First-principles data

Within r2SCAN+rVV10, a WC-type ZrTe(10-11)/tetragonal Ba3SiO5(112) junction (remark: this method failed a lab check: work of separation) is found to have a work of separation of 0.68 J/m².
HoCo2Ge2 (I4/mmm) was studied in DFT-r2SCAN, where its electrons per atom (filled shells, Ge 4p) equals 3.1 and its band centre from the Fermi level (filled shells, Ge 4p) equals -3.66 eV.
Within HSEsol, the Ti-Au-Cu-Zn compound TiAuCuZn (F-43m, no. 216) is found to have a lowest optical phonon at the zone centre (negative if imaginary) of 112.7 cm⁻¹.
The (103) surface of ThAu2Ge2 (thorium gold germanide) (I4/mmm, no. 139) (terminated by Au over Ge) was studied in DFT-r2SCAN, where its outer atoms move out from slab middle (Au) equals -0.45 Å.
Within DFT-r2SCAN, PtGa (Pnma) is found to have a field gradient Vzz (Ga) of 3.22 ×10²¹ V/m², a field gradient's asymmetry (Ga) of 0.17, a quadrupole coupling size (Ga) of 13.3 MHz and a highest NQR line (Ga) of 6.69 MHz.
Within DFT-r2SCAN, Ag1 B3 O5 (Pna21, no. 33) is found to have a rms displacement along one axis at 0 K (Ag) of 0.044 Å, a rms displacement along one axis at 0 K (B) of 0.050 Å and a rms displacement along one axis at 0 K (O) of 0.052 Å.
Rb3FeS3 (Cmce) was studied in r2SCAN+rVV10 (remark: has imaginary modes; without LO-TO splitting), where its top optical phonon equals 373 cm-1.
A Br dopant on a Te site (BrTe) in Ga2Te5 (digallium pentatelluride) (I4/m, no. 87) (site 8h at 0.19 0.33 0) was studied in r2SCAN+rVV10 with HSE06 band edges (remark: further charges may be stable), where its zero phonon line (hole capture at charge 0) equals 1.24 eV, its relaxation energy (hole capture at charge 0) equals 0.47 eV, its mean phonon energy (hole capture at charge 0) equals 14 meV, its lower bound on the Huang Rhys factor (hole capture at charge 0) equals 33.5, its classical barrier to nonradiative capture (hole capture at charge 0) equals 0.31 eV and its emission peak if radiative (hole capture at charge 0) equals 0.77 eV.
Na3EuBr6 (sodium europium bromide) (R3, no. 146) was studied in r2SCAN+rVV10, where its mean Bader charge (Na) equals 0.88 e, its mean Bader charge (Eu) equals 1.88 e and its mean Bader charge (Br) equals -0.75 e.
Within DFT-r2SCAN, the (021) surface of Sc-Ni-Zn compound ScNiZn (Cmcm, no. 63) (no spin) is found to have a work function of 3.25 eV.
Zr4VWN6 (C2/m) was studied in SevenNet-0 (machine-learned potential) (remark: not the ground state), where its bulk modulus equals 265 GPa.
the Nb-Ni-Sn compound NbNi2Sn (Fm-3m, no. 225) was studied in DFT-r2SCAN, where its volume equals 14.5 Å³/atom. Measurements on it find a volume of 14.74 Å³/atom (diffraction).
Within HSE06 with spin–orbit coupling, electrons in ZrP2S6 (P42/m) is found to have a highest power factor over relaxation time (900 K) of 17 ×10¹⁰ W/(m K² s).
Within DFT-r2SCAN, 2H-carborundum is found to have an isochoric specific heat at 298 K of 0.661 J/(g K).
Within HSE06+BSE, Pb2SnO4 (lead orthostannate) (I4/mmm, no. 139) (at 3 GPa) is found to have a median energy of the optical transitions of 5.416 eV.
MgCu4Al (F-43m) was studied in DFT-r2SCAN, where its nearest neighbours (Cu–Cu) equals 2.41 Å, its nearest neighbours (Cu–Al) equals 2.84 Å and its nearest neighbours (Mg–Cu) equals 2.84 Å.
Within DFT-r2SCAN, Cr2 S2 Se1 (Immm, no. 71) is found to have a largest spin moment within a sphere of 2.75 μB.
An As antisite on the Cu site (AsCu) in sinnerite (Cu6As4S9) (site 1a at 0.13 0.05 0.4, in the growth that favours it most) was studied in r2SCAN with HSE06 band edges (remark: further charges may be stable), where its formation energy with Fermi level in mid gap equals 2.32 eV.
the tetragonal ZnSnAs2(110)/monoclinic Y2Si2O7(010) heterojunction was studied in r2SCAN+rVV10 with HSE06 band edges, where its valence offset (film less substrate) equals 3.62 eV and its conduction offset (film less substrate) equals -2.36 eV.
Within r2SCAN with spin–orbit coupling, Cu2O (Cmcm) (remark: The undoped crystal's own electrons and holes change the coefficient by 10 μV/K or more up to 10¹⁸ per cm³ at 600 K and up to 10¹⁹ at 900 K, and the second set's often at heavier doping and lower temperature too. Those values, of which some even have their sign reversed, hang on the gap, and on giving electrons and holes the same relaxation time. r2SCAN usually makes a gap too narrow. HSE06 gives these bands a gap of 1.89 eV) is found to have a undoped Seebeck coefficient (600 K) of -54 μV/K and a undoped Seebeck coefficient (900 K) of -71 μV/K.
Within WC, Rb2YH5 (rubidium yttrium hydride) (I4mm, no. 107) is found to have a lowest optical phonon at the zone centre (negative if imaginary) of -136.2 cm⁻¹.
Hf-terminated SrHfO3(010) (orthorhombic perovskite structure) covered by Cu(111) was studied in r2SCAN+rVV10 (remark: this method failed a lab check: a work of adhesion's change between two substrates), where its work of separation equals 1.19 J/m², its work of adhesion (at most twice the metal's surface energy) equals 1.19 J/m² and its contact angle equals 111 degrees.
Within r2SCAN+rVV10, SbOF (antimony(III) oxide fluoride) (Pnma, no. 62) is found to have an energy of formation of -1.89 eV/atom.
Within DFT-r2SCAN, the Pt-Ag-Zn compound Pt2AgZn (R-3m, no. 166) is found to have a mean Bader charge (Pt) of -0.40 e, a mean Bader charge (Ag) of 0.18 e and a mean Bader charge (Zn) of 0.63 e.
Within DFT-r2SCAN, Hf3NiPd3As4 (hafnium nickel palladium arsenide) (Pm, no. 6) is found to have an elastic constant (C11) of 186 GPa, an elastic constant (C12) of 106 GPa, an elastic constant (C13) of 94.6 GPa, an elastic constant (C22) of 203 GPa, an elastic constant (C23) of 111 GPa and an elastic constant (C33) of 249 GPa.
Within DFT (LDA), Pb4ZnTeSe4 (I4/m) (remark: doubtful: it includes the strain energy of another functional's geometry) is found to have an energy of formation of -0.40 eV/atom.
B2 Mn1 O6 Sn2 (C2/m, no. 12) (at 300 K) was studied in r2SCAN+U+rVV10, where its cubic forces at classical thermal displacements percent of harmonic equals 15, its four phonon percent of heat carrying phonons scattering equals 7 and its tunnelling percent of conductivity equals 6.
monoclinic distrontium silicate was studied in DFT-r2SCAN, where its bulk modulus equals 92 GPa.
As2 O1 Yb4 (I4/mmm, no. 139) was studied in DFT-r2SCAN, where its colour CIELAB (L*) equals 55, its colour CIELAB (a*) equals 3, its colour CIELAB (b*) equals -7 and its colour CIELAB (C*) equals 8.
Within r2SCAN+rVV10, a cubic InSb(110)/rhombohedral Ga3PO7(11-20) junction is found to have a shortest distance across of 2.10 Å.
Within r2SCAN with spin–orbit coupling, electrons in Sr2AuSb (Fm-3m) (remark: The undoped crystal's own electrons and holes change the coefficient by 10 μV/K or more up to 10¹⁸ per cm³ at 600 K and up to 10¹⁹ at 900 K, and the second set's often at heavier doping and lower temperature too. Those values hang on the gap, and on giving electrons and holes the same relaxation time. r2SCAN usually makes a gap too narrow. HSE06 gives these bands a gap of 0.70 eV) is found to have a highest power factor over relaxation time (300 K) of 54 ×10¹⁰ W/(m K² s), a highest power factor over relaxation time (600 K) of 130 ×10¹⁰ W/(m K² s) and a highest power factor over relaxation time (900 K) of 180 ×10¹⁰ W/(m K² s).
Within HSE06 with spin–orbit coupling, hexagonal antiperovskite Ba3SbN (P63/mmc) is found to have a undoped conductivity over relaxation time (900 K) of 0.0014 ×10¹⁸ per Ω m s.